{"compound": "RuFeY2Si2", "space_group": "P-4m2, no. 115", "system": "99Ru Mössbauer spectroscopy", "method": "DFT (r2SCAN)", "δ(Ru) relative to metallic Ru [mm/s]": -0.23, "nuclear quadrupole coupling constant of ruthenium [mm/s]": -0.11, "EFG tensor eigenvalue Vzz for Ru [×10²¹ V/m²]": -1.42, "ruthenium electric field gradient (EFG) asymmetry parameter": 0.46}
{"compound": "ZrCu4Se4", "space_group": "I-42m, no. 121", "method": "hybrid DFT (HSE06)", "computed direct gap Eg^dir [eV]": 2.55, "computed energy gap including spin-orbit interaction [eV]": 2.47, "density [g/cc]": 5.70, "formation energy ΔEcp relative to the most competing phases [meV atom⁻¹]": 8}
{"compound": "NpOCl4", "space_group": "I4/m", "method": "r²SCAN+rVV10 shifted to the HSE06 gap", "computed blueshift of the absorption onset from the bandgap [eV]": 0.19, "direct absorption edge (α = 10 μm⁻¹) [eV]": 2.96, "direct absorption coefficient at 589 nm [per μm]": 0.00, "photovoltaic efficiency limit of a 0.5 μm film from direct optical transitions [%]": 7.1}
{"compound": "In8IrY2", "space_group": "P4/mmm, no. 123", "method": "DFT (r2SCAN)", "remark": "metallic, and in good metals electrons carry most of the heat", "K/μ": 2.11, "speed of longitudinal sound waves [km s⁻¹]": 3.80, "sound velocity vT (shear mode) [km s⁻¹]": 2.05, "mean sound velocity vm [km s⁻¹]": 2.29, "Debye temperature θD [K]": 238, "minimal lattice thermal conductivity (k_min) [W m-1 K-1]": 0.54}
{"compound": "CoV11", "space_group": "Immm, no. 71", "method": "DFT (r2SCAN)", "bulk modulus [GPa]": 188}
{"compound": "Al2PSb", "space_group": "Pmc2_1, no. 26", "method": "DFT-PBEsol", "wavenumber of the lowest-lying optical phonon at the Brillouin zone centre (negative if imaginary) [cm-1]": 49.87, "direction-averaged lattice contribution to the thermal conductivity at 300 K [W m-1 K-1]": 24.15, "Tr(κL)/3 at 300 K with zero isotopic mass variance [W m-1 K-1]": 24.46}
{"compound": "Ca3B2O6", "space_group": "Pnnm, no. 58", "method": "DFT (r2SCAN)", "B 2p orbital occupancy per atom": 1.0, "occupied B 2p band center relative to the valence band maximum [eV]": -4.02, "O 2p orbital occupancy per atom": 5.1, "occupied O 2p band center relative to the valence band maximum [eV]": -2.28}
{"compound": "InIrSi3P4", "space_group": "P1, no. 1", "method": "DD-r²SCANH with spin-orbit coupling", "computed energy gap [eV]": 1.81}
{"compound": "RhV", "space_group": "Cmmm, no. 65", "experimental value": "RhV (P4/mmm): volume 13.58 Å³/atom (diffraction)", "method": "MACE-MPA-0 (machine-learned potential)", "volume per atom [Å³/atom]": 13.6}
{"compound": "NbTaTi10", "space_group": "C2/m, no. 12", "system": "+3.6% biaxial strain in the (001) plane", "method": "DFT-PBEsol", "N(E) within ~0.4 eV of EF [states/eV per atom]": 1.654, "E_strain [meV atom⁻¹]": 6.543, "average in-plane normal stress (+ tensile, − compressive) [GPa]": 1.762}
{"compound": "CuRuY2", "space_group": "P4/mmm, no. 123", "method": "DFT (r2SCAN)", "ΔHf [eV/atom]": -0.32}
{"compound": "C2/m NbSb2 (20-1) on a P6_3/mmc LaSeF (10-10) substrate", "method": "r²SCAN+rVV10", "remark": "this method failed a lab check: work of separation", "ideal work of separation (W_sep) [J m-2]": 0.40}
{"compound": "SrBa3O4", "space_group": "Cmmm, no. 65", "system": "p-type transport", "method": "HSE06 + SOC", "largest ratio of power factor to scattering time at 300 K with a thermopower of at least 100 μV/K in magnitude [×10¹⁰ W/(m K² s)]": 15}
{"compound": "IrKS2", "space_group": "R3m, no. 160", "system": "+3% uniaxial strain along [0001], other dimensions held", "method": "hybrid DFT (HSE06)", "wavenumber of the lowest-lying optical phonon at the Brillouin zone centre (negative if imaginary) [cm-1]": 91.35}
{"compound": "CaHf3Zr2N6", "space_group": "C2/m", "method": "DFT (r2SCAN)", "wavelength at the reflectance minimum [nm]": 410, "R_min at the reflectivity dip [%]": 15}
{"compound": "RhSb", "space_group": "Pnma", "system": "(101) surface, ending in Sb over Rh2Sb", "method": "DFT (r2SCAN)", "shift of the outer Sb atoms toward the vacuum, relative to the slab midplane [Å]": -0.09}
{"compound": "PtCoCuS4", "space_group": "Imma, no. 74", "method": "r²SCAN + SOC", "remark": "The undoped crystal's own electrons and holes change the coefficient by 10 μV/K or more up to 10¹⁹ per cm³ at 600 K and up to 10²⁰ at 900 K, and the second set's often at heavier doping and lower temperature too. Those values, of which some even have their sign reversed, hang on the gap, and on giving electrons and holes the same relaxation time. r2SCAN usually makes a gap too narrow. HSE06 gives these bands a gap of 1.16 eV", "undoped a-axis Seebeck coefficient at 600 K [μV/K]": -404, "undoped a-axis Seebeck coefficient at 900 K [μV/K]": -302, "thermoelectric power of the undoped crystal parallel to the b axis at 600 K [μV/K]": -423, "thermoelectric power of the undoped crystal parallel to the b axis at 900 K [μV/K]": -300, "thermoelectric power of the undoped crystal parallel to the c axis at 600 K [μV/K]": -420, "thermoelectric power of the undoped crystal parallel to the c axis at 900 K [μV/K]": -299}
{"compound": "L10 CoPt", "space_group": "P4/mmm", "system": "+2.25% shear strain between [100] and [001]", "experimental value": "unstrained CoPt (P4/mmm): net moment 1.2 μB/atom", "method": "DFT (LDA)", "magnetic moment [Bohr magnetons per atom]": 1.02}
{"compound": "K3CmAs2S8", "space_group": "C2/c, no. 15", "method": "r²SCAN+rVV10", "EFG tensor eigenvalue Vzz for As [×10²¹ V/m²]": -4.20, "arsenic electric field gradient (EFG) asymmetry parameter": 0.14, "As NQCC (absolute value) [MHz]": 31.6, "highest nuclear quadrupole resonance frequency of arsenic [MHz]": 15.9}
{"compound": "Ni(VO)2(PO4)2·4H2O", "space_group": "I4/m, no. 87", "method": "r²SCAN+U", "ΔHf [eV/atom]": -1.81}
{"compound": "Pu2BrF4", "space_group": "R-3m, no. 166", "method": "r²SCAN+U", "density of electronic states at εF [per eV per atom]": 1.04}
{"compound": "Cu2C3S3", "space_group": "P-1, no. 2", "method": "DFT (r2SCAN)", "vibrational Helmholtz free energy at 50 K [meV atom⁻¹]": 85, "vibrational Helmholtz free energy at 100 K [meV atom⁻¹]": 83, "vibrational Helmholtz free energy at 200 K [meV atom⁻¹]": 71, "vibrational Helmholtz free energy at 298 K [meV atom⁻¹]": 52, "vibrational Helmholtz free energy at 600 K [meV atom⁻¹]": -38, "vibrational Helmholtz free energy at 1000 K [meV atom⁻¹]": -210}
{"compound": "NiAs2", "space_group": "C2/c", "method": "PET-OMAD-S (machine-learned potential)", "wavenumber of the lowest-lying optical phonon at the Brillouin zone centre (negative if imaginary) [cm-1]": 30.31}
{"compound": "TaSr2TlO6", "space_group": "P2_1/c, no. 14", "method": "DFT (r2SCAN)", "Tl 6s orbital occupancy per atom": 0.8, "occupied Tl 6s band center relative to the valence band maximum [eV]": -5.66, "Tl 6p orbital occupancy per atom": 0.7, "occupied Tl 6p band center relative to the valence band maximum [eV]": -3.07, "Ta 5d orbital occupancy per atom": 2.4, "occupied Ta 5d band center relative to the valence band maximum [eV]": -3.20}